First-principles data

Q: What does r2SCAN give for MgWSe4 (P2/c)?
A: The min. optical phonon freq. at Γ (imag. as negative) is 37.08 cm⁻¹.

Task: estimate the r2SCAN+D3(BJ) result for BiSb3Se2Te4 (R3m).
Answer: min. optical phonon freq. at Γ (imag. as negative) 15.82 cm⁻¹

Q: What does PBEsol give for IrPt2Pd (P4/mmm)?
A: The min. optical phonon freq. at Γ (imag. as negative) is 88.99 cm⁻¹.

Task: estimate the PET-OMat-S (machine-learned potential) result for NaGeCl3 (R3c).
Answer: min. optical phonon freq. at Γ (imag. as negative) 35.41 cm⁻¹

Q: What does PBEsol give for InGa4P2Sb3 (R3m) (on the lattice of InGa4P2As3)?
A: The min. optical phonon freq. at Γ (imag. as negative) is 16.11 cm⁻¹.

Q: What does HSE06 give for CrB-type YSi (uniaxial [100] strain of -0.8%)?
A: The min. optical phonon freq. at Γ (imag. as negative) is 156.6 cm⁻¹.

Q: What does rVV10 give for ZrSn2S4Se2 (P3m1) (uniaxial [11-20] strain of -1.5%)?
A: The min. optical phonon freq. at Γ (imag. as negative) is 21.03 cm⁻¹.

Task: estimate the r2SCAN result for Ti (P6/mmm) (uniaxial [0001] strain of -1.5%).
Answer: min. optical phonon freq. at Γ (imag. as negative) 147.9 cm⁻¹

Task: estimate the PBEsol result for Ir5Pt (Cmmm) ((001) biaxial strain, ε∥ = +2%, ε⊥ = 0).
Answer: min. optical phonon freq. at Γ (imag. as negative) 93.33 cm⁻¹

Q: What does r2SCAN give for ZnSeF (C2)?
A: The min. optical phonon freq. at Γ (imag. as negative) is 66.45 cm⁻¹.

Q: What does PET-OMat-S (machine-learned potential) give for Nb6RhGa (Pm-3)?
A: The min. optical phonon freq. at Γ (imag. as negative) is 112.7 cm⁻¹.

Task: estimate the PBEsol result for YNiP (P63/mmc).
Answer: min. optical phonon freq. at Γ (imag. as negative) 128.4 cm⁻¹

As measured, Lu2Si2O7 (C2/m) has a thermal conductivity of 4.4 W/(m K) (295 K).
Task: estimate the r2SCAN result for Lu2Si2O7 (C2/m).
Answer: min. optical phonon freq. at Γ (imag. as negative) 90.82 cm⁻¹, average κL at 300 K 9.969 W/m·K and mean κ_lat of the monoisotopic crystal at T = 300 K 9.981 W/m·K

Task: estimate the PET-MAD-S 1.6 (machine-learned potential) result for Lu4Se5S (Pm).
Answer: min. optical phonon freq. at Γ (imag. as negative) 46.38 cm⁻¹

Task: estimate the rVV10 result for ZrSnS2Se2 (Pm) (at 6 GPa).
Answer: min. optical phonon freq. at Γ (imag. as negative) 55.62 cm⁻¹

Q: What does PBEsol give for Sr2PbS4 (P2_1/m)?
A: The min. optical phonon freq. at Γ (imag. as negative) is -84.23 cm⁻¹.

Task: estimate the PBEsol result for NbTa3 (P42/mmc).
Answer: min. optical phonon freq. at Γ (imag. as negative) 48.64 cm⁻¹

Q: What does r2SCAN give for BeZn3Hg2S5Se (Cm)?
A: The min. optical phonon freq. at Γ (imag. as negative) is 15.79 cm⁻¹.

Q: What does PBEsol give for RbIO3 (R3m)?
A: The min. optical phonon freq. at Γ (imag. as negative) is 78.56 cm⁻¹, the average high-frequency dielectric constant is 3.917, the direction-averaged n(0) is 1.979 and the ne − no is -0.154.

Q: What does PBEsol give for Ta2MoPt (Fm-3m)?
A: The min. optical phonon freq. at Γ (imag. as negative) is 113.4 cm⁻¹.

In experiments on unstrained AlSb (F-43m), the electronic permittivity is 10.2 (optical dielectric constant). In experiments on unstrained AlSb (zincblende, F-43m), the refractive index is 3.4 (at 785 nm).
Task: estimate the r2SCAN result for zinc-blende AlSb (-1.5% (110) biaxial strain).
Answer: min. optical phonon freq. at Γ (imag. as negative) 318.9 cm⁻¹, average high-frequency dielectric constant 10.11 and direction-averaged n(0) 3.179

Q: What does r2SCAN+rVV10 give for W2Se3Te (P3m1) ((0001) biaxial strain, ε∥ = +3%, ε⊥ = 0)?
A: The min. optical phonon freq. at Γ (imag. as negative) is 19.07 cm⁻¹.

Q: What does r2SCAN give for YSH (P63/mmc) (+2% biaxial strain in the (11-20) plane)?
A: The min. optical phonon freq. at Γ (imag. as negative) is 114.2 cm⁻¹.

Q: What does vdW-DF2 give for AlCl3 (R-3) (1.5 GPa)?
A: The min. optical phonon freq. at Γ (imag. as negative) is 118.8 cm⁻¹.

Q: What does PBEsol give for Sr2AuZn (R3m)?
A: The min. optical phonon freq. at Γ (imag. as negative) is 71.25 cm⁻¹.

Q: What does PBEsol give for CaYAgTe3 (Cmcm)?
A: The min. optical phonon freq. at Γ (imag. as negative) is 36.32 cm⁻¹.

Task: estimate the r2SCAN result for SrGa2O4 (P2_1/m).
Answer: min. optical phonon freq. at Γ (imag. as negative) 98.59 cm⁻¹, average high-frequency dielectric constant 3.599 and direction-averaged n(0) 1.897

Task: estimate the r2SCAN result for Ti4FeNi (P4/mmm).
Answer: min. optical phonon freq. at Γ (imag. as negative) 103.1 cm⁻¹

Task: estimate the r2SCAN result for Sr2AlGeP (P2_1/m).
Answer: min. optical phonon freq. at Γ (imag. as negative) 40.31 cm⁻¹, average κL at 300 K 1.735 W/m·K and mean κ_lat of the monoisotopic crystal at T = 300 K 1.746 W/m·K

Q: What does PET-OMAD-S (machine-learned potential) give for W2SiGe (Pmmm)?
A: The min. optical phonon freq. at Γ (imag. as negative) is -127.5 cm⁻¹.

Q: What does LDA give for Sb4TeSe5 (Cm)?
A: The min. optical phonon freq. at Γ (imag. as negative) is 49.40 cm⁻¹.

Q: What does r2SCAN give for Zn5S2SeTe2 (Cm)?
A: The min. optical phonon freq. at Γ (imag. as negative) is 52.44 cm⁻¹.